Sn3AsS6 (P21/m)
functional: r2SCAN+rVV10
minimum arsenic–sulfur bond distance d_min: 2.30 angstrom
minimum tin–sulfur bond distance d_min: 2.53 angstrom

CsAg5Te3 (P42/mnm)
functional: r2SCAN + SOC
spin splitting of the valence band: 0.00 meV
VB spin-splitting coefficient α: 0.00 eV Å
magnitude of the conduction-band spin splitting: 0.00 meV
CB spin-splitting coefficient α: 0.00 eV Å

Ca4SnS5 (I4)
functional: r2SCAN + SOC
intrinsic electrical conductivity divided by the relaxation time at 900 K: 0.00070 ×10¹⁸ per Ω m s

kotulskite (PdTe) (P63/mmc), Br substituting for Te, 1 in 24
functional: LDA
remark: doubtful
D(E) averaged from about 0.4 eV below to about 0.4 eV above EF: 0.469 states/eV per atom

YAlTe3 (Ama2)
functional: r2SCAN+rVV10
m*h,a: 0.20 m₀
hole effective mass along the c axis: 1.0 m₀
hole effective mass along the b axis: 2.7 m₀

FeCo4Al5 (P4/mmm)
functional: r²SCAN
% change in a per 1% change in cell volume: 0.29
Δc/c (%) per 1% ΔV/V: 0.43

RbPaTe2Cl (P21/m)
functional: r2SCAN+rVV10
number of 4p electrons per rubidium atom in filled states: 6.0
DOS-weighted average of E − E_VBM over occupied Rb 4p states: -11.56 eV
number of 6d electrons per protactinium atom in filled states: 2.4
number of 5f electrons per protactinium atom in filled states: 1.8
DOS-weighted average of E − E_VBM over occupied Pa 5f states: -0.78 eV
number of 5s electrons per tellurium atom in filled states: 1.7

Rb4NpO5 (I4)
functional: r2SCAN+U
largest spin magnetic moment in an atom-centered sphere: 1.01 μB

ScRh4Zn8 (I4/mmm)
functional: r²SCAN
electric field gradient Vzz at Sc: 2.73 ×10²¹ V/m²
EFG asymmetry parameter η at the Sc site: 0.00
absolute value of eQV_zz/h at the scandium nucleus: 14.5 MHz
maximum scandium nuclear quadrupole resonance (NQR) frequency: 3.11 MHz
electric field gradient Vzz at Rh: -10.7 ×10²¹ V/m²
EFG asymmetry parameter η at the Rh site: 0.15

TaIr3Ga2 (P4/mmm)
functional: r²SCAN
unscreened Drude ħω_p: 6.06 eV
lowest plasmon energy: 22.96 eV
solar absorptance αs (opaque): 45 %
visible light transmission (VLT) through a 10 nm film: 20 %
hyperbolic bandwidth: 0.00 eV
average interband dielectric loss factor ε″ over the 800–2500 nm band: 12

As3PSe6 (Pm)
functional: PET-OMat-S+D3(BJ) (machine-learned potential)
softest optical mode frequency at q = 0 (negative if unstable): 55.17 cm^-1

C2H2N4O2 (P21/c)
functional: r2SCAN+rVV10
V/N: 10 Å³ per atom
experimental value: volume = 10.72 Å³/atom (173 K, diffraction)

ordered Ta0.75Nb0.25Rh (I4/mmm)
functional: GGA-PBEsol
remark: without LO-TO splitting
highest-frequency Γ mode without LO–TO splitting: 233 cm^-1

ZrMoGe (Pnma)
functional: LDA
D(E) averaged from about 0.4 eV below to about 0.4 eV above EF: 0.498 states/eV per atom

ZnSnSbP (Cc), temperature: 600 K
functional: r2SCAN+rVV10
median MFP of heat-carrying phonons: 87 nm
median vg (heat carriers): 2.2 km/s
median lifetime of heat-carrying phonons: 37 ps

Co3NiAl4 (P4/mmm)
functional: r²SCAN
net magnetic moment μ: 0.0 Bohr magnetons per atom

CrMo2Si2C5 (P3m1)
functional: r²SCAN
formation energy from the elements: 0.3 eV per atom

RbSbO(OH)4 (P-1)
functional: r²SCAN
formation energy from the elements: -1.4 eV per atom

Rb2NaAlP2 (Ibam)
functional: r2SCAN+rVV10
V/N: 26 Å³ per atom

GeMoO4 (I41md)
functional: r2SCAN+U
formation energy from the elements: -2.0 eV per atom

Y6Sb3As2Se (C2/m)
functional: r2SCAN+rVV10
reflectance at a wavelength of 450 nm: 35 %
reflectance at a wavelength of 550 nm: 36 %
reflectance at a wavelength of 633 nm: 37 %
reflectance at a wavelength of 650 nm: 37 %

GaxFe1−xP (x = 0.75) (F-43m), random alloy
functional: HSE06
computed band-gap energy: 1.1 eV

NbCu2Al3 (P4/mmm), on the lattice of NbPd2Al3
functional: TM
D(E) averaged from about 0.2 eV below to about 0.2 eV above EF: 0.406 states/eV per atom

CeAu2In (Fm-3m)
functional: r²SCAN
computed band-gap energy: 0.0 eV

LaZrIr (P4/nmm)
functional: r2SCAN+D4
net magnetic moment μ: 0.0 Bohr magnetons per atom

LiAc2NbO6 (P21/c)
functional: r²SCAN
Bader partial charge averaged over Li sites: 0.91 e
Bader partial charge averaged over Ac sites: 2.29 e
Bader partial charge averaged over Nb sites: 2.79 e
Bader partial charge averaged over O sites: -1.38 e

MoFe4Rh (F-43m)
functional: r²SCAN
remark: doubtful
D(E) averaged from about 0.4 eV below to about 0.4 eV above EF: 0.895 states/eV per atom
DOS spin polarization near EF: -38.03 %
largest local magnetic moment (spin contribution): 2.605 μB

HfCr4Zn3 (P4/mmm)
functional: PET-OMat-S (machine-learned potential)
remark: not the ground state
V/N: 15 Å³ per atom

Sc2Rh5GeB2 (P4/mbm)
functional: HSE06 + SOC
intrinsic electrical conductivity divided by the relaxation time at room temperature: 200 ×10¹⁸ per Ω m s
intrinsic electrical conductivity divided by the relaxation time at 600 K: 200 ×10¹⁸ per Ω m s
intrinsic electrical conductivity divided by the relaxation time at 900 K: 200 ×10¹⁸ per Ω m s

La2TiO5 (Pnma), point defect Zr_La, 4c position, (x, y, z) = (0.14, 0.25, 0.56), growth chemical potentials minimizing the defect's E_form
functional: r2SCAN with HSE06 band edges
remark: further charges may be stable
formation energy ΔEf with the Fermi level at the center of the bandgap: -0.38 eV

platinum(II) sulfate (P42/m), temperature: 600 K
functional: r²SCAN
lattice contribution to the thermal conductivity along a within one grain of size 100 nm: 5.6 W/(m K)
intragrain lattice thermal conductivity along b for a grain size of 100 nm: 5.6 W/(m K)
c-axis κph within one 100 nm crystallite: 6.8 W/(m K)

Ba3As2O6 (P-1)
functional: r²SCAN
V/N: 19 Å³ per atom